Heusler Cu2InTi (No. 225) by PET-OMAD-S (machine-learned potential) => longitudinal speed of sound in a polycrystal 4.720 km/s, transverse speed of sound in a polycrystal 2.305 km/s, elastic Debye temperature 315.2 K
MoNb (No. 221) by GGA-PBEsol => longitudinal speed of sound in a polycrystal 6.066 km/s, transverse speed of sound in a polycrystal 3.056 km/s, elastic Debye temperature 402.5 K [measured: Nb0.5Mo0.5 (alloy, bcc, Im-3m): Debye temperature = 380 K (calorimetric)]
technetium trioxide (No. 221) by PET-MAD-S 1.6 (machine-learned potential) => longitudinal speed of sound in a polycrystal 9.217 km/s, transverse speed of sound in a polycrystal 5.218 km/s, elastic Debye temperature 734.8 K
Al4As3P (No. 215) by PET-MAD-S 1.6+D3(BJ) (machine-learned potential) => longitudinal speed of sound in a polycrystal 6.124 km/s, transverse speed of sound in a polycrystal 3.504 km/s, elastic Debye temperature 413.8 K
AlGa9In2N12 (No. 157) by PET-OMat-S+D3(BJ) (machine-learned potential) => longitudinal speed of sound in a polycrystal 7.028 km/s, transverse speed of sound in a polycrystal 4.023 km/s, elastic Debye temperature 580.1 K
AsB4N3 (No. 215) by PET-OMAD-S (machine-learned potential) => longitudinal speed of sound in a polycrystal 11.17 km/s, transverse speed of sound in a polycrystal 6.911 km/s, elastic Debye temperature 1149 K
C2GeSi (No. 160), (0001) plane strained biaxially by +1.6% by GGA-PBEsol => longitudinal speed of sound in a polycrystal 8.995 km/s, transverse speed of sound in a polycrystal 5.739 km/s, elastic Debye temperature 822.7 K
N2NaTa (No. 166), (11-20) plane strained biaxially by -0.8% by GGA-PBEsol => longitudinal speed of sound in a polycrystal 5.960 km/s, transverse speed of sound in a polycrystal 3.590 km/s, elastic Debye temperature 522.1 K
zinc silicon nitride (No. 166), (11-20) plane strained biaxially by +2% by GGA-PBEsol => longitudinal speed of sound in a polycrystal 7.807 km/s, transverse speed of sound in a polycrystal 4.160 km/s, elastic Debye temperature 670.1 K
CsCl-type PdCa (Pm-3m) by PET-OMAD-S (machine-learned potential) => longitudinal speed of sound in a polycrystal 3.808 km/s, transverse speed of sound in a polycrystal 1.790 km/s, elastic Debye temperature 218.0 K
AlLi2Pd (No. 216) by PET-OMAD-S (machine-learned potential) => longitudinal speed of sound in a polycrystal 5.000 km/s, transverse speed of sound in a polycrystal 2.616 km/s, elastic Debye temperature 363.9 K
niobium by GGA-PBEsol => longitudinal speed of sound in a polycrystal 5.078 km/s, transverse speed of sound in a polycrystal 1.917 km/s, elastic Debye temperature 249.6 K [measured: longitudinal speed of sound = 4.92 km/s (polycrystal, 293 K), transverse speed of sound = 2.1 km/s (polycrystal, 293 K), Debye temperature = 277 K (low-temperature limit)]
B3 beryllium selenide, uniaxially strained by -2.4% along [110] by GGA-PBEsol => longitudinal speed of sound in a polycrystal 5.983 km/s, transverse speed of sound in a polycrystal 3.526 km/s, elastic Debye temperature 455.7 K
rock salt magnesium selenide, +1.8% shear, axes [110] and [001] by GGA-PBEsol => longitudinal speed of sound in a polycrystal 5.412 km/s, transverse speed of sound in a polycrystal 3.234 km/s, elastic Debye temperature 391.1 K
Au2PtSc3 (No. 164) by LDA => longitudinal speed of sound in a polycrystal 4.150 km/s, transverse speed of sound in a polycrystal 1.909 km/s, elastic Debye temperature 245.5 K
molybdenum by SevenNet-0 (machine-learned potential) => longitudinal speed of sound in a polycrystal 5.219 km/s, transverse speed of sound in a polycrystal 1.262 km/s, elastic Debye temperature 170.7 K [measured: longitudinal speed of sound = 6250 m/s (bcc), transverse speed of sound = 3.35 km/s (polycrystal, 295 K), Debye temperature = 460 K (calorimetric, low-temperature specific heat)]